Sr2Ca3Pt2 [C2/m] by r²SCAN -> computed band gap with spin-orbit coupling 0.00 eV
InTe [Pm-3m] by r²SCAN+rVV10 -> computed band gap with spin-orbit coupling 0.00 eV; vs observed: InTe (tetragonal TlSe-type, I4/mcm): band gap 0.4 eV (77 K, scanning tunnelling spectroscopy)
orthorhombic AlGaHf [Cmmm] by r²SCAN -> computed band gap with spin-orbit coupling 0.00 eV
ZnxMg1−xGeO3 (x = 0.375) [R-3], randomly mixed alloy by HSE06 -> computed band gap with spin-orbit coupling 5.20 eV
TaMnCoIr [Pmmm] by r²SCAN -> computed band gap with spin-orbit coupling 0.00 eV
La2Pt4AlSn3 [P-4m2] by r²SCAN -> computed band gap with spin-orbit coupling 0.00 eV
La2RhAgBi4 [P-4m2] by r²SCAN+rVV10 -> computed band gap with spin-orbit coupling 0.00 eV
tetragonal Hf3Y2Ge4 [P41212] by r²SCAN -> computed band gap with spin-orbit coupling 0.00 eV